r2SCAN meta-GGA predicts that rubidium lanthanum tantalum oxide (Rb3La2Ta3O12) in P1 has an average volume per atom of 15 A^3/atom.

GGA-PBEsol predicts that fluorite-type PtAl2 in Fm-3m (at 3 GPa) (remark: without LO-TO splitting) has a top zone-centre optical mode of 309 cm⁻¹.

GGA-PBE gives GaB3As4 in P-43m a calculated band gap of 0.7 eV.

GGA-PBEsol predicts that ZnGeN2 in R3m has an average volume per atom of 11 A^3/atom. In the lab, ZnGeN2 (Pna21) shows a volume of 11.40 Å³/atom (diffraction).

GGA-PBEsol predicts that Ca3PCl3 in Pm-3m has a lowest q = 0 optical phonon frequency ν_opt (minus sign if imaginary) of 67.92 cm⁻¹, an orientation-averaged phonon thermal conductivity at 300 K of 3.785 W/(m K) and a lattice thermal conductivity (κxx + κyy + κzz)/3 at 300 K with one isotope per element of 3.844 W/(m K).

r2SCAN meta-GGA gives copper beryllium sulfide (CuBeS2) in I-42d (remark: the magnetic order is undecided) a net spin moment of 0.1 μB per atom.

MEAM (force field) predicts that TiNiAl2 in I4/mmm (+4.5% uniaxial strain along [001], other dimensions held) (remark: doubtful: it relaxed to a cell whose proportions differ from the given one's by over 8%) has a strain energy per atom of 13.61 meV per atom and a tension-positive uniaxial stress of 6.078 GPa.

GGA-PBEsol predicts that AlB3N4 in P-43m has a Poisson's ratio (Voigt–Reuss–Hill average) of 0.192, a Vickers hardness predicted by an empirical model of 36.83 GPa, a vL (polycrystal) of 13.63 km/s, a transverse sound velocity vt of the polycrystalline aggregate of 8.418 km/s and a Debye temperature from elastic wave velocities of 1448 K.

MACE-MPA-0 (machine-learned potential) predicts that Mo2CSi in Pmm2 (remark: doubtful: it relaxed to a cell whose proportions differ from the given one's by over 8%) has a K0 of 185 GPa.

PBE+D3(BJ) gives a 2D form of scandium niobium sulfide (ScNbS4) in P2/m (2-layer stack) a cleavage energy of 0.5 J m⁻².

GGA-PBEsol predicts that rubidium lanthanum sulfide (RbLaS2) in R-3m has a Debye temperature from elastic wave velocities of 255.8 K.

r²SCAN+rVV10 gives Hf3N4 in R-3m a net spin moment of 0.0 μB per atom.

rev-vdW-DF2 gives Pd3Lu in Pm-3m an average volume per atom of 17 A^3/atom. In the lab, it shows a volume of 16.35 Å³/atom (diffraction).

r2SCAN meta-GGA gives Ta2V3Si in P63/mmc a rigidity modulus of 76 GPa and a Young's modulus of elasticity of 203 GPa.

RPBE predicts that C15 HfZn2 in Fd-3m has an average volume per atom of 17 A^3/atom. As measured, it has a volume of 16.34 Å³/atom (diffraction).

DFT-LDA predicts that cubic lutetium dihydride (P = 8 GPa) has a DOS within ~0.2 eV of EF of 0.184 states/eV per atom, an average band velocity magnitude at EF of 7.271 10⁵ m/s, a directionally averaged bare plasma frequency of 5.321 eV and a ⟨ρλ⟩ (orientational average) of 12.88 10⁻¹⁶ Ω m².

r2SCAN meta-GGA predicts that intermetallic Ca2AuPb in P4/mmm has a formation energy per atom of -0.8 eV atom⁻¹.

r2SCAN meta-GGA gives barium titanium niobium oxide (Ba2TiNbO6) in Fm-3m a crystallographic density Dx of 6.40 g/cm3, an energy above the convex hull of competing phases of -4 meV per atom, a cohesion energy of 6.50 eV atom⁻¹ and a DOS at EF of 0.23 per eV per atom.

r2SCAN meta-GGA gives strontium europium bismuth oxide (Sr2Eu2Bi2O) in I4/mmm a crystallographic density Dx of 7.07 g/cm3, an energy above the convex hull of competing phases of -20 meV per atom, a cohesion energy of 3.92 eV atom⁻¹ and a DOS at EF of 0.06 per eV per atom.

GGA-PBEsol predicts that ScVH6 in P4/mmm has a crystallographic density Dx of 3.79 g/cm3 and a DOS at EF of 0.38 per eV per atom.

GGA-PBE gives niobium chromium germanide (NbCrGe) in P-62m a current spin polarisation (positive for majority spin) of 0.0 %.

r2SCAN meta-GGA gives PdPtS2 in Pmmm a crystallographic density Dx of 8.08 g/cm3, an energy above the convex hull of competing phases of 3 meV per atom and a cohesion energy of 4.43 eV atom⁻¹.

GGA-PBEsol predicts that B2 ZrRu in Pm-3m (-3% biaxial strain in the (001) plane) has an average volume per atom of 16 A^3/atom. In experiments on unstrained ZrRu (Pm-3m), the volume is 17.16 Å³/atom (diffraction).

DFT-LDA gives intermetallic LiPtAl2 in Fm-3m a lowest q = 0 optical phonon frequency ν_opt (minus sign if imaginary) of 198.4 cm⁻¹.

GGA-PBEsol predicts that B1 scandium monosulfide (P = 5 GPa) has a DOS within ~0.2 eV of EF of 0.475 states/eV per atom, an average band velocity magnitude at EF of 7.859 10⁵ m/s, a modulus of rigidity (Hill average) of 66.95 GPa, an E_VRH of 171.8 GPa, an elastic stiffness coefficient c11 of 327.4 GPa and an elastic stiffness coefficient c12 of 33.93 GPa.

r²SCAN+rVV10 gives Zn(ClO4)2 in P21/c a static relative permittivity of 6.

r²SCAN, of the electrons alone, at long wavelengths gives NaYF4 in P3 a birefringence of 0.023 and a refractive index n of 1.516.

GGA-PBE gives the R8 silicon(11-20) surface in R-3 (hydrogen-terminated film, 16.5 Å thick) a calculated band gap of 0.3 eV. In experiments on bulk Si (Fd-3m), the band gap is 1.11 eV (indirect).

r2SCAN meta-GGA predicts that V in Im-3m (+0.5% uniaxial strain along [001]) (remark: doubtful) has an ab-plane electron-phonon resistivity at 300 K of 29.89 μΩ·cm, a phonon-limited resistivity along the c axis at 300 K of 30.08 μΩ·cm, a λep of 1.836 and an electron mean free path at 300 K of 1.357 nm. Measurements on unstrained V (Im-3m) find a resistivity of 19.9 μΩ cm (295 K, ideal, residual resistivity subtracted), a resistivity of 20 μΩ cm (293 K) and an electron–phonon coupling constant of 0.82 (inversion of superconducting tunnelling spectra).

r2SCAN meta-GGA predicts that V5C3H2 in C2/m has a formation energy per atom of -0.5 eV atom⁻¹.

PET-MAD-S 1.6 (machine-learned potential) gives gold copper germanide (AuCuGe2) in P-3m1 a formation energy per atom of 0.1 eV atom⁻¹.

r2SCAN meta-GGA gives calcium lead phosphide (CaPb2P2) in P-3m1 a calculated band gap of 0.3 eV.